RhI3 (space group R-3) by HSE06 → calculated band gap 2.01 eV [measured: RhI3 (C2/m): optical gap = 1.2 eV (powder)]
Ba₂Au₆GeSi (space group C2/m) by r²SCAN → avg. Bader charge (Ba) 1.40 e, avg. Bader charge (Au) -0.71 e, avg. Bader charge (Ge) 0.27 e, avg. Bader charge (Si) 1.20 e
BaIn2Si2 (space group Cmcm) by r²SCAN → ħω_p (intraband, unscreened) 2.45 eV, minimum Drude plasma frequency over polarization directions 1.95 eV, first (lowest) plasmon energy 11.66 eV, opaque-surface solar absorptance α_sol 51 %, T_vis of a 10 nm film 17 %, hyperbolic window width 0.07 eV
Tl₅Nb₂S₄Br₉ (space group Immm) by r2SCAN+rVV10 → formation energy per atom -0.98 eV per atom
CoSnF4 (space group C2) by r2SCAN+U → avg. Bader vol. (Co) 9.4 Å^3, avg. Bader vol. (Sn) 22.2 Å^3, avg. Bader vol. (F) 14.0 Å^3
Y₂Ir₄Ge₃Si (space group P4̄m2) by r²SCAN → electric field gradient Vzz at Y 2.43 ×10²¹ V/m², ηQ(Y) 0.25, ηQ(Si) 0.00
Y₃Ni₄Zn₄ (space group Immm) by r²SCAN → hyperbolic window width 0.00 eV, interband ε2 averaged over 800–2500 nm 52
La3ZrN4 (space group Cmmm) by r²SCAN → avg. Bader vol. (La) 19.4 Å^3, avg. Bader vol. (Zr) 12.5 Å^3, avg. Bader vol. (N) 15.4 Å^3
IOCl (space group P2₁/c) by r2SCAN+rVV10 shifted to the HSE06 gap → calculated absorption onset relative to the band gap 0.37 eV, direct optical absorption onset E_onset at 10 μm⁻¹ 3.28 eV, α_direct at λ = 589 nm 0.00 per μm, photovoltaic efficiency limit of a 0.5 μm film from direct optical transitions 5.2 %
ordered Mg₀.₂₅Cd₀.₇₅S (space group P4̄3m), biaxial ε∥ = -2.4%, (001) plane by rev-vdW-DF2 (remark: without LO-TO splitting) → highest phonon wavenumber at q = 0 (without LO–TO splitting) 347 1/cm
Zn₁₃Al₁₆ (space group I4̄3m) by r²SCAN → C11 121 GPa, C12 61.6 GPa, C44 21.8 GPa
Ti₃Pt₄Sb₄ (space group I4̄2m) by r²SCAN → ΔE_hull 0.0 meV/atom, E_coh 5.14 eV per atom, mass density 9.98 g/cm3, formation energy per atom including spin-orbit coupling -0.861 eV per atom
Na₂TaBiO₆ (space group R3), biaxial ε∥ = -0.8%, (101̄0) plane by r²SCAN → lowest optical phonon frequency at Γ (imaginary shown as negative) 35.39 1/cm, mean electronic dielectric constant ε∞ 5.042, directionally averaged long-wavelength refractive index 2.245
KCuC₂ (space group P4₂/mmc) by HSE06 → calculated band gap 3.26 eV
LaPd₅Si₂ (space group Immm) by r²SCAN → C11 188 GPa, C12 107 GPa, C13 111 GPa, C22 273 GPa, C23 98.6 GPa, C33 201 GPa
Y4MnGa12 (space group Im-3m) by r²SCAN → C11 155 GPa, C12 43.7 GPa, C44 53.0 GPa
ScNi₂Si₃ (space group I4/mmm) by LDA (remark: doubtful: it includes the strain energy of another functional's geometry) → formation energy per atom -0.75 eV per atom
IrCu₄Zn₅ (space group P4/mmm) by r²SCAN → average volume per atom 12.7 Å³ per atom
CsAg₂MnCl₆ (space group P1̄) by r2SCAN+U+rVV10 → Ag 4d contribution to N(EF) in states per eV per Ag atom 0.81, Mn 3d contribution to N(EF) in states per eV per Mn atom 0.033, Cl 3p contribution to N(EF) in states per eV per Cl atom 0.35
Th₂Ni₂InBi (space group I4̄2d), temperature: 900, bands: hse06, carriers: electrons, doping: 19 by AMSET without the carriers' screening of phonons (r2SCAN's bands fitted to HSE06's, with spin-orbit coupling) → Seebeck coefficient calculated with AMSET at 900 K and an electron concentration of 10¹⁹ cm⁻³ -79 μV/K, peak n-type thermoelectric power factor S²σ at 900 K from AMSET 167.2 μW/(cm K²), maximum n-type power factor along the best axis at 900 K (AMSET) 178.1 μW/(cm K²), AMSET peak σS² along the most favourable axis divided by σS² along the least favourable axis at equal n-type doping and 900 K 1.3, ZT at optimal n-type doping (T = 900 K, assumed κL) 1.11
CaLaTeSe (space group R3m) by r2SCAN+rVV10 → avg. Bader vol. (Ca) 14.3 Å^3, avg. Bader vol. (La) 24.2 Å^3, avg. Bader vol. (Te) 43.8 Å^3, avg. Bader vol. (Se) 36.4 Å^3
Cu2FeO4 (space group I41/amd) by r2SCAN+U → optical reflectivity R at 450 nm 25 %, optical reflectivity R at 550 nm 24 %, optical reflectivity R at 633 nm 21 %, optical reflectivity R at 650 nm 21 %
LaRhF6 (space group R-3) by r²SCAN → C11 27.0 GPa, C12 4.6 GPa, C13 16.2 GPa, C33 49.3 GPa, C44 24.6 GPa, C14 -8.4 GPa
Ba₂YSb₂ (space group Ibam) by r2SCAN+rVV10 → C44 11.7 GPa, C55 16.9 GPa, C66 7.8 GPa